DFT results

We ran r2SCAN+U on spiroffite (Mn₂Te₃O₈) and found that its distance to the convex hull is 0.0 meV atom⁻¹, its ρ_calc is 4.99 g/cc and its E_form (SOC) is -1.493 eV/atom.
We ran r2SCAN+rVV10 on Bi3ScS6 (R-3) (at 300 K) and found that its phonon frequency at 50% of cumulative κ_lat (grain size 100 nm) is 30 cm⁻¹ and its phonon frequency at 90% of cumulative κ_lat (grain size 100 nm) is 120 cm⁻¹.
We ran strained cells' stresses (r2SCAN+rVV10) on Cs₂Sb₄S₇ (#15) and found that its longitudinal elastic modulus (AMSET input) is 33 GPa.
When the calcium platinum oxide Ca₆PtO₈ (#225) is calculated with r2SCAN, the second-order elastic constant C11 is 225 GPa, the second-order elastic constant C12 is 57.5 GPa and the second-order elastic constant C44 is 58.4 GPa.
We ran r2SCAN on AgIn3Se5 (P1) and found that its powder d_eff is 50.0 pm/V, its maximum SHG coefficient d for parallel pump and harmonic polarizations is 82.9 pm/V and its Miller's ratio is 0.180 pm/V.
We ran SOGGA on L12 Fe₃Ga and found that its D(E) averaged from about 0.4 eV below to about 0.4 eV above EF is 0.689 states/eV per atom, its spin polarisation in the vicinity of the Fermi level is -13.56 % and its maximum spin magnetic moment on a single atom is 2.307 μ_B. In experiments on Fe3Ga (Fm-3m), the ordered moment is 2.5 μB (for Fe).
We ran r2SCAN on α-TeO₂ and found that its mh* (Fröhlich model) is 2.4 mₑ and its electron Fröhlich mass is 1.1 mₑ.
When the cadmium tin telluride Cd₁₅SnTe₁₆ (#217) is calculated with r2SCAN, the mean atomic volume is 35.9 Å^3/atom.
When Ti₃TaZn intermetallic (#12) is calculated with r2SCAN, the occupation n_3d per Ti atom is 3.0, the DOS-weighted average of E − EF over occupied Ti 3d states is -1.19 eV, the occupation n_5d per Ta atom is 4.2, the DOS-weighted average of E − EF over occupied Ta 5d states is -1.53 eV, the occupation n_3d per Zn atom is 9.9 and the DOS-weighted average of E − EF over occupied Zn 3d states is -7.16 eV.
We ran r2SCAN with HSE06 band edges on a S monovacancy in Mg₂ZnSe₂S (#36) and found that its free-to-bound emission linewidth at 300 K (hole capture in charge state +1) is 0.60 eV.
When InAl₄Sb₃As₂ (#160) is calculated with SevenNet-0 (machine-learned potential), the heat of formation is -0.25 eV/atom.
We ran r2SCAN on the platinum zinc germanide PtZnGe (#129) and found that its CIELAB lightness L* is 80, its a* value is 1, its b* is 1 and its C* value in CIELAB color space is 1.
We ran r2SCAN+rVV10 on a-(HfO₂)₀.₆₇(SiO₂)₀.₁₆(TiO₂)₀.₀₉(ZrO₂)₀.₀₈ (remark: a learned potential made the glass) and found that its volumetric mass density is 7.462 g/cc, its Young's modulus E is 129.588 GPa, its average cation coordination is 5.899, its average distance between bonded atoms is 2.043 Å and its formation energy per atom is -3.545 eV/atom.
When a Cd monovacancy in cadmium selenide CdSe (#186) (on the 2b lattice site, (x, y, z) = (1/3, 2/3, 0.25)) is calculated with r2SCAN+rVV10 with HSE06 band edges (remark: further charges may be stable), the double acceptor level (-1/-2) above Ev is 0.98 eV and the double acceptor level (-1/-2) below Ec is 0.57 eV.
We ran HSE06 on a thin (100)-oriented layer of magnesium tin nitride MgSnN₂ (approximately 9 Å in thickness, {10-10}-oriented in the parent hexagonal frame, lead in place of the outermost tin) and found that its theoretical minimum direct energy gap is 0.643 eV.
When CoAl(111) covered by Pd₃Te₂(110) is calculated with r2SCAN+rVV10, the work of separation per unit area is 3.34 J/m^2, the minimum interfacial distance is 2.39 Å and the work function of Pd₃Te₂ minus that of CoAl is 0.48 eV.